Calculated properties

Calculations on ordered Al0.6Ga0.4P0.2As0.8 [Imm2] (at 1 GPa) with PBEsol (remark: without LO-TO splitting) yield a highest zone-center phonon of 421 cm-1. With PET-MAD-S 1.6 (machine-learned potential), we obtain for AlB2-type zirconium boride (remark: without LO-TO splitting) a highest zone-center phonon of 680 cm-1. With r2SCAN, we obtain for Ca2(CN2)F2 [P-3m1] (remark: without LO-TO splitting) a highest zone-center phonon of 2151 cm-1. With PBEsol, we obtain for orthorhombic sodium fluoborate (-1.2% uniaxial strain along [001]) (remark: without LO-TO splitting) a highest zone-center phonon of 1085 cm-1. With MACE-MPA-0 (machine-learned potential), we obtain for Au2Ta [I4/mmm] (remark: without LO-TO splitting) a highest zone-center phonon of 143 cm-1. Calculations on Sn2Ge2STe3 [R3m] with PBEsol (remark: without LO-TO splitting) yield a highest zone-center phonon of 200 cm-1. With r2SCAN, we obtain for NdPS [Pnma] (remark: without LO-TO splitting) a highest zone-center phonon of 434 cm-1. With PBEsol+D3(BJ), we obtain for AsS2 [C2/m] (remark: without LO-TO splitting) a highest zone-center phonon of 467 cm-1. With SevenNet-0 (machine-learned potential), we obtain for Ba5In2Zn [Pbam] (remark: without LO-TO splitting) a highest zone-center phonon of 99 cm-1. Experimentally, unstrained CuInS2 (I-42d) has a highest zone-centre phonon of 328 cm⁻¹ (infrared spectroscopy). Calculations on chalcopyrite CuInS2 [I-42d] (+3% biaxial strain in the (001) plane, other dimensions held) with r2SCAN (remark: without LO-TO splitting) yield a highest zone-center phonon of 293 cm-1. Calculations on CH3N3O2S [P-1] (at 1.5 GPa) with r2SCAN+D3(BJ) (remark: without LO-TO splitting) yield a highest zone-center phonon of 3196 cm-1. With rVV10, we obtain for InGaSe2 [P3m1] (remark: without LO-TO splitting) a highest zone-center phonon of 249 cm-1.